Computed values

[r2SCAN meta-GGA] Gd1 In1 Ni1 (No. 189): Gd 5d partial density of states at the Fermi level per eV per Gd atom = 0.63, Gd 4f partial density of states at the Fermi level per eV per Gd atom = 0.042, Ni 3d partial density of states at the Fermi level per eV per Ni atom = 0.43, In 5s partial density of states at the Fermi level per eV per In atom = 0.024, In 5p partial density of states at the Fermi level per eV per In atom = 0.52
[HSE06 hybrid DFT] C in place of P at the interface of TiN(001) on InP(001), 1.43×10¹⁴ per cm² (remark: the Fermi level reaches a band edge; a coarse k-mesh; an idealized interface; the same calculation in r2SCAN failed its lab check on Si and Ge): dopant-induced shift of the electron Schottky barrier = 1.00 eV
[PBEsol on HSE06 bands + spin-orbit coupling] 2H-tungsten diselenide, hole-type charge carriers: drift mobility μd at room temperature = 390 cm²/(V s), density-of-states-weighted mobility at room temperature = 290 cm²/(V s), diffusion coefficient D at room temperature = 10 cm²/s, carrier momentum relaxation time τm at room temperature = 150 fs, relative contribution of the acoustic branches to electrical resistivity (nearest 5%) = 30, conductivity mass (300 K) = 0.70 mₑ
[r2SCAN meta-GGA] TiB (Cmcm): average volume per atom = 10.6 Å³ per atom; vs lab value: TiB (Pnma): volume = 10.67 Å³/atom (diffraction)
[HSE06 hybrid DFT] As1 Nb1 Ni1(001) surface (No. 62), 14.4 Å film: calculated E_gap = 0.00 eV
[r2SCAN+U] Fe6 O10 Pb1 (No. 196): calculated direct band gap = 2.51 eV
[r2SCAN+rVV10] Cd (0001)/monolayer arsenene junction: unrelaxed work of adhesion = 0.438 J/m^2, sheet-to-surface distance = 3.168 angstrom, work function Φ of the contact = 3.945 eV
[r2SCAN meta-GGA] TaVB4 (P6/mmm): electronic DOS in a window of about ±0.2 eV centered on the Fermi energy = 0.372 states/eV per atom, polycrystalline shear modulus in the Voigt-Reuss-Hill approximation = 232.2 GPa, E_Hill = 555.0 GPa, elastic constant C11 = 667.9 GPa, elastic constant C12 = 133.2 GPa, elastic constant C13 = 167.4 GPa
[r2SCAN with HSE06 band edges] hexagonal lanthana, Cr_La: PL band width W(300 K) for hole capture by the 0 state = 0.76 eV
[r2SCAN meta-GGA] Mg22 Sr1 Zn6 (No. 225): average partial charge on strontium by Bader partitioning = 1.15 e, average partial charge on magnesium by Bader partitioning = 0.94 e, average partial charge on zinc by Bader partitioning = -3.65 e
[r2SCAN+rVV10 shifted to the HSE06 gap] As4 Ba3 Ge2 (No. 15): calculated optical absorption onset relative to Eg = 0.28 eV, E_onset (direct absorption, α = 10/μm) = 1.80 eV, direct absorption coefficient at 589 nm = 16 per μm, photovoltaic efficiency limit of a 0.5 μm film from direct optical transitions = 24.8 %
[r2SCAN meta-GGA] Bi1 Pt1 Ti6 (No. 200): second-order elastic constant C11 = 247 GPa, second-order elastic constant C12 = 79.6 GPa, second-order elastic constant C44 = 63.9 GPa
[r2SCAN meta-GGA] In8 Mg3 (No. 12): bare plasma frequency ωpl = 7.52 eV, r.m.s. Fermi speed = 11.8 ×10⁵ m/s, bulk resistivity × electron mean free path = 10.8 ×10⁻¹⁶ Ω m², lowest plasma frequency ωp = 7.29 eV, largest principal plasma frequency = 7.65 eV, ρλ along the most favorable axis = 10.1 ×10⁻¹⁶ Ω m²
[r2SCAN meta-GGA] Hf1 O6 Pb2 (No. 162): calculated smallest direct gap = 1.562 eV
[r2SCAN+rVV10] tetragonal In (101)/hexagonal CdBr2 (0001) [4H polytype] interface: minimum atom–atom distance between film and substrate = 3.70 angstrom, interface dipole = -0.06 eV
[r2SCAN + spin-orbit coupling] Cl4 Cs1 Pd1 Tl1 (No. 47): spin-splitting energy ΔE (VB) = 0.00 meV, k-linear spin-splitting coefficient of the valence band = 0.00 eV Å, spin-splitting energy ΔE (CB) = 0.00 meV, k-linear conduction-band spin-splitting coefficient = 0.00 eV Å
[HSE06 hybrid DFT] Br1 I7 Nb3 (No. 8): maximum absolute local magnetic moment on Nb (atomic-sphere integration) = 0.34 μB
[r2SCAN meta-GGA] Mg8Cu16H (Cm), no spin: average volume per atom = 13.6 Å³ per atom
[r2SCAN+rVV10] Cl3 F1 Pb2 (No. 12): energy above hull (E_hull) = 100 meV per atom, cohesive energy = 3.52 eV/atom, density ρ = 5.56 g/cm3, formation energy per atom including spin-orbit coupling = -1.568 eV/atom
[r2SCAN + spin-orbit coupling] Li4 Pt3 Si1 (No. 155), hole-type charge carriers (remark: The undoped crystal's own electrons and holes change the coefficient by 10 μV/K or more up to 10²¹ per cm³ at 300 K, up to 10²¹ at 600 K and up to 10²¹ at 900 K, and the second set's often at heavier doping and lower temperature too. Those values hang on the overlap, and on giving electrons and holes the same relaxation time. HSE06 gives these bands no gap): (S²σ/τ)_max at room temperature = 0.12 ×10¹⁰ W/(m K² s), (S²σ/τ)_max at T = 600 K = 0.32 ×10¹⁰ W/(m K² s), (S²σ/τ)_max at T = 900 K = 0.16 ×10¹⁰ W/(m K² s)
[r2SCAN meta-GGA] GdCo2Ge2 (I4/mmm): closest Co–Ge contact distance = 2.32 angstrom, closest Gd–Ge contact distance = 3.08 angstrom
[r2SCAN meta-GGA] Th2Al (I4/mcm): C_abs/V of a small sphere in water (400–700 nm) = 10 μm²/μm³, C_abs/V of a small sphere in water (700–1350 nm) = 2.5 μm²/μm³
[r2SCAN meta-GGA] Li3Pu3SnS8 (R-3m): DOS at EF with SOC = 0.27 per eV per atom
[r2SCAN meta-GGA] VHO (F-43m): energy above hull (E_hull) = 57 meV per atom, cohesive energy = 4.79 eV/atom, density ρ = 4.57 g/cm3